| Compound | Symmetry | System | Theory | Remark | Result | experiment |
|---|---|---|---|---|---|---|
| tetragonal BaPdO$_2$ | P4/mmm | - | r²SCAN | - | minimum principal-axis plasma energy ħω_p,min 1.03 eV; solar absorptance of a flat surface 75 %; daylight transmittance at a film thickness of 200 nm 17 % | - |
| rhombohedral Ti$_3$Ta$_3$Al$_2$ | R32 | - | PBEsol | - | V/N 17 Å^3/atom | - |
| monoclinic ordered Na$_{0.75}$Li$_{1.25}$FeO$_3$ | C2/m | - | r2SCAN+U | - | site magnetic moment (max.) 3.25 Bohr magnetons; μ$_{0M}$ 0.00 T; energy of the lowest non-ferromagnetic order relative to the ferromagnetic state -63 meV per magnetic atom | - |
| tetragonal BaTeS$_2$ | P$\bar{4}$2$_1$m | gap: HSE06, wavelength: 589, thickness: 500 | r2SCAN with independent particles and HSE06's gap, where absorption reaches 1 per μm | 0.41 eV above the gap | optical absorption edge taken at α = 1 μm⁻¹ 2.46 eV | - |
| tetragonal V$_4$Se$_9$Br$_4$ | P4/nmm | - | r2SCAN+rVV10 | - | magnetization M 0.0 μ_B/atom | - |
| tetragonal Zr$_3$CN$_2$ | I4/mmm | - | PBEsol | - | wavenumber of the lowest-lying optical phonon at the Brillouin zone centre (negative if imaginary) 176.6 cm⁻¹; phonon-induced electrical resistivity parallel to the basal plane at 300 K 11.62 micro-ohm cm; phonon-limited resistivity along the c axis at 300 K 17.65 micro-ohm cm; electron-phonon coupling constant λ 0.477; electron mean free path λ (300 K) 8.397 nm | - |
| orthorhombic BaYCuSe$_3$ | Cmcm | - | r²SCAN | - | crystallographic density D$_x$ 5.62 g/cm^3; energy relative to the most stable decomposition products -60 meV/atom; E$_{coh}$ 4.79 eV/atom | - |
| InCsI2 | P4/mmm | - | r2SCAN+rVV10 | - | crystallographic density D$_x$ 5.06 g/cm^3; E$_{coh}$ 2.70 eV/atom | - |
| rhombohedral Sr$_3$Lu(PO$_4$)$_3$ | R3c | - | r²SCAN | - | electronic part of the relative permittivity (ε$_{el}$) 2.75; frequency of the softest optical mode at the Brillouin-zone center -62 cm⁻¹; highest optical phonon frequency for q → 0 including the nonanalytic term 1142 cm⁻¹ | - |
| orthorhombic InI | Cmcm | - | r²SCAN | - | formation energy from the elements -0.5 eV/atom | formation enthalpy = -116.3 kJ/mol (298 K) |
| trigonal ordered WS$_{1.5}$Te$_{0.5}$ | P3m1 | - | r²SCAN | doubtful: it includes the strain energy of another functional's geometry | formation energy from the elements -0.7 eV/atom | - |
| bcc Ta | - | - | PBE | - | V/N 18 Å^3/atom | volume = 18.01 Å³/atom (diffraction) |
| tetragonal AlB$_2$N$_3$ | I$\bar{4}$m2 | - | PBEsol | - | lattice constant a 2.707 Å; unit-cell edge length c 11.92 Å; crystallographic density D$_x$ 3.446 g/cm^3; mean nearest-neighbour distance 1.645 Å; minimum distance from B to its nearest neighbors 1.607 Å; maximum first-shell bond length around boron 1.617 Å | - |
| orthorhombic TiOCl$_2$ | Immm | - | r2SCAN+D4 | - | crystallographic density D$_x$ 2.89 g/cm^3; energy relative to the most stable decomposition products 112 meV/atom | TiOCl2 (cubic): density = 2.45 g/cm³ (powder) |
| tetragonal Li$_2$CaGe$_2$ | I4/mmm | wavelength: 633, thickness: 10 | PBE | - | minimum principal-axis plasma energy ħω_p,min 3.01 eV; first plasmon energy 13.08 eV; plasmonic figure of merit −ε′/ε″ at 633 nm 0.00; perceptual lightness L* 76; width of the energy window where the principal components of Re ε differ in sign 0.00 eV | - |
| Y3Rh | Pnma | - | a learned potential, quasi-harmonic to first order, on a structure that the potential relaxed and DFT didn't | - | average linear thermal expansion coefficient at 300 K (machine-learning potential) 11.2 10⁻⁶/K; MLIP-predicted mode-averaged Gruneisen parameter at T = 300 K 1.35; thermal pressure coefficient αK_T at 300 K (MLIP) 2.04 MPa/K; MLIP-predicted coefficient of thermal expansion α$_a$ at 300 K 10.5 10⁻⁶/K; MLIP-predicted axial thermal expansion coefficient α$_b$ at 300 K 22.4 10⁻⁶/K; thermal expansion coefficient along the c axis at 300 K from a machine-learned potential 0.7 10⁻⁶/K | - |
| TaFe3B2 | P6/mmm | - | PBE | - | bulk modulus 278 GPa | - |
| tetragonal ordered Mg$_{0.5}$Cd$_{0.5}$S | P$\bar{4}$m2 | +3% biaxial strain in the (001) plane | PBEsol | without LO-TO splitting | top zone-centre optical mode 339 cm⁻¹ | - |
| Li2AlB4 | R-3m | - | r2SCAN+rVV10 | - | formation energy from the elements -0.2 eV/atom | - |
| monoclinic K$_2$NiBr$_6$ | C2/m | - | r2SCAN+rVV10 | - | crystallographic density D$_x$ 3.51 g/cm^3; energy relative to the most stable decomposition products 62 meV/atom; E$_{coh}$ 2.81 eV/atom | - |
| Be | P63/mmc | at 1.5 GPa | PBEsol | - | average DOS within approximately ±0.2 eV of the Fermi level 0.059 states/eV per atom; G$_{Hill}$ 161.9 GPa; Hill-averaged Young's modulus 342.6 GPa; second-order elastic constant C$_{11}$ 327.2 GPa; second-order elastic constant C$_{12}$ 34.61 GPa; second-order elastic constant C$_{13}$ 12.19 GPa | Be (P63/mmc) at ambient pressure: shear modulus = 140 GPa (293 K); Be (hcp, P63/mmc) at ambient pressure: Young's modulus = 300 GPa (293 K), C11 = 292.3 GPa (single crystal, 298 K), C13 = 14 GPa (single crystal); Be (hexagonal, P63/mmc) at ambient pressure: C12 = 27.4 GPa (single crystal, 225 K) |
| orthorhombic GeP$_2$ | Cmc2$_1$ | - | r²SCAN | - | crystallographic density D$_x$ 3.15 g/cm^3; E$_{coh}$ 3.56 eV/atom | - |
| Ta2O5 | Cmmm | (010) surface, 19.5 Å film | PBE | - | calculated E$_g$ (direct) 2.026 eV | bulk Ta2O5 (Amm2): band gap = 4.0 eV (powder, diffuse reflectance) |
| trigonal K$_2$PbF$_6$ | P$\bar{3}$m1 | - | r²SCAN | - | crystallographic density D$_x$ 4.63 g/cm^3; E$_{coh}$ 3.71 eV/atom | - |